Computed values

With MACE-MPA-0 (machine-learned potential), we obtain for hexagonal copper chromium disulfide (CuCrS2) (No. 194) a C44 of 10.04 GPa, a Poisson's ratio (Hill) of 0.359, a longitudinal wave velocity of the polycrystalline aggregate of 5.172 km s⁻¹, an aggregate shear-wave velocity VS of 2.427 km s⁻¹ and a Debye temperature (elastic) of 306.8 K. As measured, CuCrS2 (R3m) has a Debye temperature of 261 K (polycrystal, from elastic constants, from pulse-echo speeds of sound at room temperature).
Calculations on hexagonal CoK6S4 (No. 186) with r2SCAN+rVV10 yield a bulk elastic modulus of 27 GPa.
With r2SCAN+U shifted to the HSE06 gap, we obtain for Mg2Mo3O8 (P63mc) a direct optical absorption onset E_onset at 1 μm⁻¹ of 2.98 eV, a calculated absorption onset relative to the band gap of 0.00 eV, a direct optical absorption onset E_onset at 10 μm⁻¹ of 3.03 eV, a direct contribution to the absorption coefficient at 589 nm of 0.00 per μm and an ideal PCE at 0.5 μm absorber thickness (direct transitions only) of 4.8 %.
Calculations on monoclinic RhLi4SbO6 (No. 5) with r2SCAN yield a Sb rms displacement from equilibrium along a, ⟨u_a²⟩^(1/2), at 298 K of 0.056 Å, an rms displacement u_rms of Sb along [010] at T = 298 K of 0.056 Å, a root mean square atomic displacement (Sb, ∥ c, 298 K) of 0.063 Å, an O rms displacement from equilibrium along a, ⟨u_a²⟩^(1/2), at 298 K of 0.075 Å, an rms displacement u_rms of O along [010] at T = 298 K of 0.076 Å and a root mean square atomic displacement (O, ∥ c, 298 K) of 0.077 Å.
Calculations on monoclinic ZrNi2Sr2S5 (No. 12) with r2SCAN yield an electronic DOS at the Fermi energy of 0.35 per eV per atom.
With PBEsol, we obtain for trigonal Zn3Se2Te (No. 156) a frequency of the lowest Γ-point optical mode (negative values denote imaginary frequencies) of 41.27 cm⁻¹.
With HSE06, we obtain for orthorhombic OsRhO4 (No. 65) a size of the largest magnetic moment inside any osmium atomic sphere of 0.38 Bohr magnetons.
Calculations on trigonal VSnSrF6 (No. 163) with HSE06 yield a calculated band gap Eg of 2.4 eV.